Simulation summary

We ran r2SCAN+rVV10 on CaAu2 [#74] and found that its ρ_calc is 10.96 g/cm3, its energy above the convex hull of competing phases is -21 meV atom⁻¹, its cohesive energy (E_coh) is 4.00 eV/atom and its total DOS at the Fermi energy is 0.30 per eV per atom.
We ran vdW-DF2 on AgCu5P [#123] (+1.2% biaxial strain parallel to (100)) and found that its mean density of states in a window of roughly ±0.2 eV centred on E_F is 0.361 states/eV per atom, its total energy per atom referenced to zero strain is 1.023 meV atom⁻¹ and its average of the two in-plane principal stresses (tension taken as positive) is 0.946 GPa.
When the delafossite PtCoO2(0001)/trigonal InSiTe3(0001) interface is calculated with r2SCAN+rVV10, the shortest interatomic distance across the interface is 2.35 Å and the interface dipole (ID) is 1.14 eV.
We ran r2SCAN meta-GGA on SrLa3O4Se3 [#38] and found that its imaginary part of the interband dielectric function at 0.5 eV is 0.14, its imaginary part of the interband dielectric function at 0.75 eV is 0.22, its imaginary part of the interband dielectric function at 1 eV is 4.8, its imaginary part of the interband dielectric function at 1.25 eV is 11, its imaginary part of the interband dielectric function at 1.5 eV is 4.8 and its imaginary part of the interband dielectric function at 2 eV is 2.2.
When Ba3MgRu2O9 [#164] is calculated with r2SCAN meta-GGA, the m_e* (∥ ab) is 2.0 mₑ and the electron m* (∥ c) is 4.4 mₑ.
When Mg2YNi [Cmcm] is calculated with r2SCAN+rVV10, the mean density of states in a window of roughly ±0.2 eV centred on E_F is 0.576 states/eV per atom.
When Co3Al2Si3O12 [#230] is calculated with r2SCAN meta-GGA, the modulus of elasticity in shear (isotropic) is 94.4 GPa, the aggregate Young's modulus is 242 GPa, the orientation-averaged Poisson's ratio is 0.285, the elastic constant C11 is 318 GPa, the elastic constant C12 is 122 GPa and the elastic constant C13 is 122 GPa.
When AgMgSn2Se4 [#10] is calculated with r2SCAN meta-GGA, the reflectance at a wavelength of 450 nm is 42 %, the reflectance at a wavelength of 550 nm is 35 %, the reflectance at a wavelength of 633 nm is 34 % and the reflectance at a wavelength of 650 nm is 34 %.
When HoPS [#62] is calculated with r2SCAN meta-GGA, the Froehlich coupling parameter of the electron polaron is 0.508, the polaron binding energy E_pol (electron) is 15 meV and the mean longitudinal optical phonon energy is 29 meV.
When FeCl2 [#12] is calculated with r2SCAN+U+rVV10, the in-plane m_e* is 1.5 mₑ, the electron effective mass for density of states calculations is 3.8 mₑ, the conduction-band effective DOS at 300 K is 1.9e+20 cm⁻³, the energy separation to the next conduction band of the same spin is 0.93 eV, the m_h* is 7.5 mₑ and the in-plane hole mass is 5.0 mₑ.
We ran r2SCAN+U on Gd2W2O7 [#88] and found that its m_e* is 1.70 mₑ.
We ran r2SCAN meta-GGA on ZrTiRu [Cmcm] and found that its mean Bader effective charge Q_B of Zr is 1.19 e, its mean Bader effective charge Q_B of Ti is 0.71 e and its mean Bader effective charge Q_B of Ru is -1.91 e.
When SnVS4 [#10] is calculated with BEEF-vdW (remark: doubtful: it relaxed to a cell whose proportions differ from the given one's by over 8%), the E_f is -0.57 eV/atom.
When YNi5P2 [#71] is calculated with r2SCAN meta-GGA, the ε′(633 nm) is -3.6 and the imaginary relative permittivity (2nk) at 633 nm is 15.
We ran r2SCAN meta-GGA on V2Ni9Sn [#123] (remark: metallic, and in good metals electrons carry most of the heat) and found that its Pugh's ductility index (B/G) is 2.28, its longitudinal sound velocity is 6.11 km s⁻¹, its shear wave velocity is 3.21 km s⁻¹, its Debye velocity is 3.59 km s⁻¹, its Debye temperature θ_D is 474 K and its theoretical minimum κ_L is 1.4 W/(m K).
When Rh3Te4 [#12] is calculated with r2SCAN meta-GGA (remark: metallic, and in good metals electrons carry most of the heat), the Pugh's ductility index (B/G) is 2.31, the longitudinal sound velocity is 4.06 km s⁻¹, the shear wave velocity is 2.13 km s⁻¹, the Debye velocity is 2.38 km s⁻¹, the Debye temperature θ_D is 252 K and the theoretical minimum κ_L is 0.59 W/(m K).
We ran r2SCAN meta-GGA on Th3Cd2C [#65] and found that its net spin moment is 0.00 μB/atom.
When Y3AsSe2 [#164] is calculated with r2SCAN meta-GGA, the K_0 is 82 GPa.
When La2AuIn3 [#25] is calculated with r2SCAN meta-GGA, the bare plasma frequency ω_pl is 3.48 eV, the RMS Fermi velocity is 4.44 ×10⁵ m/s, the ρ_0λ product is 19.6 ×10⁻¹⁶ Ω m², the lowest plasma frequency ω_p is 2.67 eV, the ω_p,max is 4.47 eV and the resistivity scaling figure of merit ρλ for the best axis is 11.4 ×10⁻¹⁶ Ω m².
When CeSCl [#61] is calculated with r2SCAN+rVV10, the m_e* is 47.00 mₑ.
We ran r2SCAN meta-GGA on SrCeO3 [Pnma] (no spin) and found that its volume is 15.9 Å³ per atom.
We ran r2SCAN+rVV10 on Fe(110) on ZrO2(101) (tetragonal zirconia structure) (remark: this method failed a lab check: a work of adhesion's change between two substrates) and found that its work of separation W_sep is 1.66 J m⁻², its W_adh (upper limit 2 × metal surface energy) is 1.66 J m⁻² and its contact angle (CA) is 115 °. Measurements on Fe on ZrO2 find a work of adhesion of 1.37 J/m² (liquid metal, in Ar + H2, sessile drop contact angle).
We ran r2SCAN meta-GGA on Hf4Co3Ru [#139] and found that its Fermi-level DOS projected onto Hf 5d orbitals (per eV per Hf atom) is 0.50, its Fermi-level DOS projected onto Co 3d orbitals (per eV per Co atom) is 0.19 and its Fermi-level DOS projected onto Ru 4d orbitals (per eV per Ru atom) is 0.17.
We ran r2SCANh on B4N3P [Cm] and found that its calculated band-gap energy is 1.70 eV.
When BaP3 [#12] is calculated with HSE06 hybrid DFT, the frequency of the lowest Γ-point optical mode (negative values denote imaginary frequencies) is 69.10 1/cm.
We ran HISS on MgZnS2 [#156] (1:1 superlattice) and found that its volume is 21.0 Å³ per atom.
We ran r2SCAN with HSE06 band edges on a Ta3Ca gate electrode on a-HfO2 (remark: a learned potential made the glass; doubtful) and found that its hole Schottky barrier is 4.513 eV.
When YFeSi3 [#107] is calculated with r2SCAN meta-GGA, the EFG V_zz (Y) is 2.21 ×10²¹ V/m², the η of the EFG at Y is 0.00, the EFG V_zz (Fe) is -0.81 ×10²¹ V/m² and the η of the EFG at Fe is 0.00.
When BaSe3 [#41] is calculated with HSE06 hybrid DFT, the calculated band-gap energy is 1.42 eV. In the lab, BaSe3 (P-421m) shows a band gap of 1.6 eV (powder, optical absorption edge).
When Cm2H4Se [#166] is calculated with r2SCAN shifted to the HSE06 gap, the refractive index at 589 nm (E ⊥ c) is 3.25 and the n_c(589 nm) is 2.89.
When K2As3 [#69] is calculated with DD-RSH-CAM, the calculated largest energy gap near the Fermi level is 1.263 eV and the calculated HOMO-LUMO gap is 1.263 eV.
When GaSnPo [#166] is calculated with r2SCAN+rVV10, the volume is 33.6 Å³ per atom.